Computed values

Task: estimate the r2SCAN+rVV10 result for indium monotelluride (InTe) (space group #12).
Answer: theoretical energy gap 0.7 eV
In experiments on InTe (tetragonal TlSe-type, I4/mcm), the band gap is 0.4 eV (77 K, scanning tunnelling spectroscopy).

Q: What does hybrid DFT (HSE06) give for Th(PO<sub>4</sub>)F (space group #11)?
A: The theoretical smallest direct gap is 7.07 eV.

Q: What does LDA give for Br/3C-SiC(111) (Si face, ε = −2%) (remark: counted from the hydrogen-terminated face)?
A: The change in surface stress is -10.7 N/m.

Q: What does r2SCANh give for InGa15N16 (space group P3m1)?
A: The theoretical energy gap is 2.8 eV.

Task: estimate the DFT (r2SCAN) result for Au2HgIn3 (space group Pn-3m).
Answer: net spin moment 0.0 μB per atom

Q: What does DFT (r2SCAN) give for Y2ZnSb4 (space group I-4m2) (no spin)?
A: The B<sub>0</sub> is 63 GPa.

Q: What does r2SCAN+D4 give for Bi<sub>2</sub>Po<sub>2</sub>Se (space group #166)?
A: The formation energy is -0.3 eV per atom.

Q: What does DFT (PBEsol) give for In<sub>2</sub>NP (space group #160)?
A: The average volume per atom is 20 Å³ per atom.

Task: estimate the MACE-MPA-0 (machine-learned potential) result for NiGa<sub>2</sub> (space group #164).
Answer: minimum optical phonon frequency ω<sub>min</sub> at the Γ point (imaginary modes negative) 75.34 cm^-1

Task: estimate the hybrid DFT (HSE06) result for Zn<sub>2</sub>BeTe<sub>3</sub> (space group #44).
Answer: theoretical smallest direct gap 2.78 eV, mass density 5.43 g/cm^3 and formation energy ΔE<sub>cp</sub> relative to the most competing phases 15 meV per atom

Task: estimate the DFT (PBEsol) result for GaAlSb<sub>2</sub> (space group #115) ((001) plane strained biaxially by +2.4%).
Answer: polycrystalline shear wave velocity 2.473 km/s and θ<sub>D</sub> from elastic constants 264.4 K

Q: What does DFT (r2SCAN) give for WReO<sub>4</sub> (space group #13)?
A: The average volume per atom is 11 Å³ per atom.

Q: What does r2SCAN+U+rVV10 give for AlCrCl<sub>6</sub> (space group #146)?
A: The mass density is 2.74 g/cm^3 and the formation energy ΔE<sub>cp</sub> relative to the most competing phases is -3 meV per atom.

Q: What does DFT (r2SCAN) give for Tl<sub>2</sub>CrTiCl<sub>6</sub> (space group #12)?
A: The net spin moment is 0.0 μB per atom.

Q: What does DFT (r2SCAN) give for ZrOs (space group #221) (remark: without LO-TO splitting)?
A: The highest phonon wavenumber at q = 0 (without LO–TO splitting) is 184 cm^-1.

Task: estimate the PET-MAD-S 1.6 (machine-learned potential) result for AlBPSb (space group #156).
Answer: average volume per atom 20 Å³ per atom